Simulation summary

Q: What does PBEsol give for tetragonal AgAlHg2Te4 in No. 121 (3 GPa)?
A: The lowest ω_opt(Γ) (< 0 if imaginary) is 13.45 cm^-1.

Q: What does r2SCAN+rVV10 give for monoclinic La2PaS6Tl2 in No. 12?
A: The electron effective mass at 16° from [10−1] is 2.4 m_0, the electron effective mass along b is 2.8 m_0 and the electron effective mass at 12° from [101] is 8.2 m_0.

Task: estimate the r2SCAN result for Sr-åkermanite (Sr2MgSi2O7) in P-421m (remark: signs depend on the cell's orientation).
Answer: piezo coefficient d14 1.1 pC/N and piezo coefficient d36 -2.6 pC/N

Q: What does r2SCAN give for half-Heusler InLiSn in No. 216?
A: The solar absorptance at zero transmittance is 47 %, the fraction of daylight transmitted by a 10-nm-thick film is 20 % and the mean ε2 over 800–2500 nm (interband only, no Drude term) is 20.

Task: estimate the a fit to the RPA's screening (on r2SCAN's bands) result for cubic pyrochlore bismuth pyrotitanate.
Answer: inverse screening length μ 1.37 Å⁻¹

Task: estimate the r2SCAN result for Cu2Sb on c-BN(001).
Answer: interfacial energy 4.73 J m⁻²

Task: estimate the r2SCAN+U+rVV10 result for LiMnH4P4O14 in P-1.
Answer: magnetic moment 0.00 Bohr magnetons per atom

Q: What does r2SCAN+rVV10 give for monoclinic Sc2SmTe6Tl3 in No. 12?
A: The energy spacing of the two uppermost valence bands is 0.91 eV.

Task: estimate the r2SCAN+U result for Co2GeO3 in P-1.
Answer: O rms displacement from equilibrium along a, ⟨u_a²⟩^(1/2), at 298 K 0.090 Å, rms displacement of O along the b axis at 298 K 0.101 Å and root-mean-square displacement of oxygen along the c axis at 298 K 0.088 Å

Q: What does r2SCAN give for CrNiRh2 in P4/mmm?
A: The nearest-neighbour bond length d(Cr–Rh) is 2.61 Å and the nearest-neighbour bond length d(Ni–Rh) is 2.61 Å.

Q: What does BLYP give for Heusler Co2TiAl in Fm-3m?
A: The E_form is -0.62 eV/atom.
Experimentally, it has a formation enthalpy of -220 kJ/mol (powder, 298 K, high-temperature direct synthesis calorimetry).

Task: estimate the r2SCAN result for α-lithium amide.
Answer: E above hull 0.0 meV atom⁻¹, cohesive energy Ec 3.32 eV/atom and mass per unit volume 1.22 g cm⁻³
Experimentally, it has a density of 1.178 g/cm³ (tetragonal).

Q: What does r2SCAN give for Ni2Pd4P3 in Amm2?
A: The electron occupation of the 3d subshell per nickel atom is 8.8, the normalized first moment of the occupied Ni 3d projected density of states about EF is -2.59 eV, the electron occupation of the 4d subshell per palladium atom is 9.1, the normalized first moment of the occupied Pd 4d projected density of states about EF is -3.93 eV, the electron occupation of the 3p subshell per phosphorus atom is 3.7 and the normalized first moment of the occupied P 3p projected density of states about EF is -5.55 eV.

Q: What does r2SCAN+SOC give for tetragonal AgGaMg2Te4 in No. 121?
A: The intrinsic Seebeck coefficient at 900 K with DOS scattering is -662 uV/K.

Task: estimate the r2SCAN result for Mg on Ti's site next to Nb on Ti's site in rutile TiO2 in P42/mnm (remark: sensitive to the host's soft mode).
Answer: pairing energy (energy released on pairing) for (Mg_Ti-Nb_Ti) (q = -1) formed from Mg_Ti (q = -2) + Nb_Ti (q = +1) 0.05 eV

Q: What does HSE06+D3 give for ZnAlAsSe in R3m?
A: The calculated bandgap energy is 2.56 eV.

Q: What does r2SCAN+D3(BJ) give for monoclinic C8H4F2O2 in No. 15?
A: The E_form is -0.36 eV/atom.

Q: What does r2SCAN+U shifted to the HSE06 gap give for monoclinic CrNaO7V2 in No. 5?
A: The 589 nm refractive index along an indicatrix axis inclined at 13° to a is 2.14, the index of refraction along b at a wavelength of 589 nm is 2.19 and the RI at 589 nm (26° from the c axis) is 2.24.

Task: estimate the HSE06 result for beta-barium hexafluorozirconate (+1.5% (001) biaxial strain).
Answer: lowest ω_opt(Γ) (< 0 if imaginary) 40.59 cm^-1

Task: estimate the r2SCAN+SOC result for K3H2Cl in P-3m1.
Answer: SOC-induced valence-band spin splitting 0.00 meV, k-linear spin-splitting coefficient of the valence band 0.00 eV Å, CB spin splitting 0.00 meV and coefficient α of the linear-in-k spin splitting in the conduction band 0.00 eV Å

Q: What does r2SCAN give for NaYIn2Br6 in R3 (+3.6% shear strain between [0001] and [11-20])?
A: The nearest-neighbor distance averaged over all atoms is 2.895 Å, the minimum first-shell distance around Br is 2.771 Å and the d_max from Br to its first coordination shell is 3.463 Å.

Q: What does r2SCAN+rVV10 give for orthorhombic AcCsMnSe3 in No. 63?
A: The magnetic moment is 0.00 Bohr magnetons per atom.

Q: What does r2SCAN give for orthorhombic Al4LaPt in No. 63?
A: The Fermi-level DOS projected onto La 5d orbitals (per eV per La atom) is 0.47, the Fermi-level DOS projected onto La 4f orbitals (per eV per La atom) is 0.11, the Fermi-level DOS projected onto Pt 5d orbitals (per eV per Pt atom) is 0.14 and the Fermi-level DOS projected onto Al 3p orbitals (per eV per Al atom) is 0.24.

Task: estimate the r2SCAN result for La2Ni3InSi4 in P-4m2.
Answer: interband contribution to ε2 at 3 eV 14 and interband contribution to ε2 at 5 eV 13

Q: What does r2SCAN give for tetragonal BaP4Pd2 (101) in No. 139 (top layer a half-occupied layer of Ba, then Pd)?
A: The directionally averaged tensile surface stress is 0.3 N/m.

Task: estimate the r2SCAN+rVV10 and r2SCAN result for monoclinic IrSe4Ta in No. 8.
Answer: frequency of the strongest IR mode 126 cm^-1, infrared intensity IIR of the strongest IR-active phonon 275 km/mol, summed IR intensity ΣI_IR 727 km/mol and highest polar longitudinal optical phonon frequency 290 cm^-1

Task: estimate the r2SCAN+U result for monoclinic F2I4Tl2U in No. 12.
Answer: effective valence band density of states (300 K) 4.3e+19 cm^-3, separation of the two highest valence bands in the VBM spin channel 0.17 eV and E_VBM − E_VBM(opposite spin) 0.53 eV

Task: estimate the r2SCAN result for orthorhombic AlHf3N (130) in No. 63 (remark: on (130), next to Hf).
Answer: kinetic barrier to dissociation of surface-bound NH3 with the r2SCAN meta-GGA 0.74 eV, r2SCAN dissociative adsorption energy of NH3 (adjacent fragments) -2.44 eV and transition-state energy ETS for dissociative adsorption of NH3 (r²SCAN) -0.515 eV

Task: estimate the rSCAN result for monoclinic IIn2LiS3 in No. 8.
Answer: average electron effective mass 0.29 m_0

Task: estimate the r2SCAN+U result for trirutile-type nickel antimonate.
Answer: highest phonon frequency ω_max 797 cm^-1, ⟨ωph⟩ 403 cm^-1, TD derived from the average phonon frequency 773 K, widest phononic band gap 62 cm^-1, zero-point energy 74.9 meV atom⁻¹ and cv at 298 K 0.407 J g⁻¹ K⁻¹

Q: What does r2SCAN give for hexagonal Ge4Sn2V6Y in No. 191?
A: The D(EF) is 0.26 per eV per atom.

Task: estimate the PBE+D3 result for orthorhombic BaIn2La2S7 in No. 55.
Answer: lattice parameter a 11.538 Å, b-axis lattice constant 12.319 Å and c 4.056 Å